{"formula": "CaIr2GeSi", "sg": "I4mm", "xc": "HSE06", "computed band gap [eV]": 0.00}
{"formula": "V0.5Ir0.5O2", "sg": "P42/mnm", "case": "random substitutional alloy", "xc": "r²SCAN+U", "mean nearest neighbour distances (V–O) [Å]": 1.94, "mean nearest neighbour distances (Ir–O) [Å]": 1.98}
{"formula": "(NH4)2SO4", "sg": "Pnma", "xc": "r²SCAN+rVV10", "electron effective mass [electron masses]": 0.52}
{"formula": "Ca3Ga2N4", "sg": "C2/m", "xc": "r²SCAN", "mean Bader basin volume (Ca) [Å³]": 12.7, "mean Bader basin volume (Ga) [Å³]": 11.4, "mean Bader basin volume (N) [Å³]": 17.2}
{"formula": "Nb3Te(110) on top of indium oxide (110)", "xc": "r²SCAN+rVV10", "shortest distance across [Å]": 2.00, "interface dipole [eV]": -0.22}
{"formula": "stannite-type CuMn2InSe4", "case": "point defect Ag_Mn, 1 in every 8 substituted", "xc": "rev-vdW-DF2", "net spin moment of the cell [μB]": 4, "largest spin moment on one atom [μB]": 4.074}
{"formula": "alpha-BeBr2", "case": "holes", "xc": "HSE06 with spin–orbit coupling", "highest power factor over relaxation time (300 K) [×10¹⁰ W/(m K² s)]": 18, "highest power factor over relaxation time (600 K) [×10¹⁰ W/(m K² s)]": 27, "highest power factor over relaxation time (900 K) [×10¹⁰ W/(m K² s)]": 28}
{"formula": "Sc6IrAl5", "sg": "Cmmm", "xc": "r²SCAN", "mean Bader basin volume (Sc) [Å³]": 11.8, "mean Bader basin volume (Ir) [Å³]": 31.4, "mean Bader basin volume (Al) [Å³]": 24.3}
{"formula": "KHgBr3", "sg": "Pm-3m", "xc": "HSE12s", "lowest optical phonon at the zone centre (negative if imaginary) [cm⁻¹]": -40.52}
{"formula": "Sr2In7Sn", "sg": "P-4m2", "xc": "r²SCAN", "colour CIELAB (L*)": 82, "colour CIELAB (a*)": -1, "colour CIELAB (b*)": -7, "colour CIELAB (C*)": 7}
{"formula": "Au3SF2", "sg": "Immm", "case": "+0.8% uniaxial strain along [100]", "xc": "r²SCAN+D3(BJ)", "lowest optical phonon at the zone centre (negative if imaginary) [cm⁻¹]": -74.22}
{"formula": "Na3Li3MnI8", "sg": "R-3m", "xc": "r²SCAN+U+rVV10", "electron mass (in the ab plane) [m_e]": 2.3, "electron mass (along c) [m_e]": 2.8}
{"formula": "Sr3MgIr8", "sg": "R3m", "xc": "r²SCAN", "unscreened plasma energy of free electrons [eV]": 2.85, "least unscreened plasma energy over polarisations [eV]": 2.50, "lowest plasmon [eV]": 21.80, "plasmonic quality −ε1/ε2 at 633 nm": 0.48, "sunlight absorbed by an opaque piece [%]": 32, "daylight through a 10 nm film [%]": 15}
{"formula": "GeBi2Te4", "sg": "R-3m", "xc": "GFN1-xTB (tight binding)", "remark": "without LO-TO splitting", "highest zone-center phonon [cm⁻¹]": 181, "lab value": "highest zone-centre phonon 152 cm⁻¹ (single crystal, 300 K, Raman scattering)"}
{"formula": "CuZnP", "sg": "C2", "xc": "r²SCAN", "reflectance (450 nm) [%]": 49, "reflectance (550 nm) [%]": 47, "reflectance (633 nm) [%]": 46, "reflectance (650 nm) [%]": 46}
{"formula": "Ca5MnSe6", "sg": "C2/m", "case": "calculated at 600 K", "xc": "r²SCAN+rVV10", "lattice thermal conductivity within one 100 nm grain (a) [W/(m K)]": 1.6, "lattice thermal conductivity within one 100 nm grain (b) [W/(m K)]": 1.6, "lattice thermal conductivity within one 100 nm grain (c) [W/(m K)]": 1.7}